fcc copper, under 1.5 GPa
functional: r2SCAN meta-GGA
intrinsic resistivity at 300 K: 1.7 μΩ·cm
lab value: Cu (Fm-3m) at ambient pressure: resistivity 1.67 μΩ cm (293 K, bulk)

bcc lithium, biaxial ε_∥ = -3%, (001) plane
functional: r2SCAN meta-GGA
intrinsic resistivity at 300 K: 9.9 μΩ·cm
lab value: unstrained Li (Im-3m): resistivity 9.28 μΩ cm (polycrystal, 293 K, handbook value)

LaNi2P2 (I4/mmm)
functional: DFT (PBEsol)
intrinsic resistivity at 300 K: 23.1 μΩ·cm
lab value: resistivity 152 μΩ cm (polycrystal, 300 K, four-probe ac)

cubic titanium carbide, +1.6% (001) biaxial strain, out-of-plane dimension fixed
functional: DFT (PBEsol)
intrinsic resistivity at 300 K: 14.4 μΩ·cm
lab value: unstrained TiC (Fm-3m): resistivity 60 μΩ cm (298 K)

BaAlGa (P-6m2)
functional: r2SCAN meta-GGA
intrinsic resistivity at 300 K: 75.0 μΩ·cm

fcc platinum
functional: r2SCAN meta-GGA
intrinsic resistivity at 300 K: 10.5 μΩ·cm
lab value: resistivity 10 μΩ cm (293 K)

IrRhAl2 (P4/mmm)
functional: DFT (PBEsol)
intrinsic resistivity at 300 K: 5.8 μΩ·cm

L10 TiGa
functional: r2SCAN meta-GGA
intrinsic resistivity at 300 K: 14.9 μΩ·cm

MgPt (P4/mmm)
functional: DFT (PBEsol)
intrinsic resistivity at 300 K: 2.6 μΩ·cm

Nb2WCN2 (P3m1)
functional: DFT (PBEsol)
remark: doubtful
intrinsic resistivity at 300 K: 37.5 μΩ·cm

TaMo2CN2 (P3m1)
functional: DFT (PBEsol)
intrinsic resistivity at 300 K: 29.7 μΩ·cm

KAu2 (Fd-3m)
functional: r2SCAN meta-GGA
intrinsic resistivity at 300 K: 23.4 μΩ·cm